Computed values

* Rh₃Te₄ in C2/m: optB86b-vdW E_form -0.35 eV/atom
* Sn₂GaKS₆ in P1: HSE06 theoretical band gap Eg 3.03 eV
* Ag, P = 3 GPa: PET-OMAD-S (machine-learned potential) V/N 16.2 Å^3/atom [measured: Ag (Fm-3m) at ambient pressure: volume = 17.05 Å³/atom (293 K, diffraction)]
* AlVNb₂B₈ in P6/mmm: r2SCAN mass density 5.57 g/cc, cohesive energy of the solid 6.46 eV/atom, N(EF) 0.28 per eV per atom
* NbVO₄(100) surface in I4̄m2, film thickness 3.9 Å: LDA+U surface electron affinity 5.19 eV
* Na4Al3Si3O12Cl in P-43n: r2SCAN, for one domain at 0 K abs(d33) 0.0 pC/N
* PdErSi in Pnma: PBE V/N 18.5 Å^3/atom
* V2O5 in Pbcm: r2SCAN+rVV10 V/N 10.1 Å^3/atom [measured: V2O5 (Pmmn): volume = 12.80 Å³/atom (292 K, diffraction)]
* CdCsBr₃ in I4/mcm: r2SCAN E_form -1.48 eV/atom [measured: CdCsBr3 (P63/mmc): formation enthalpy = -743 kJ/mol, or -1.54 eV/atom (powder, 298.1 K, solution calorimetry)]
* SnZnO₂ in Pm: MACE-MPA-0 (machine-learned potential) V/N 15.0 Å^3/atom
* Zr3GaH in Pm-3m: PBEsol with the coupling to phonons Sommerfeld constant γ 13.38 mJ/(mol K²)
* BiBO3 in R-3c: a calculation of effective masses (r2SCAN on HSE06's structure, without spin-orbit coupling) ⟨mh*⟩ (r²SCAN) 0.79 m_0, electron density-of-states effective mass 1.88 m_0, minimum directional electron effective mass 0.80 m_0, maximum directional electron effective mass 1.15 m_0, CB to CB+1 separation ΔE at the CBM k-point 0.74 eV, hole density-of-states effective mass 0.79 m_0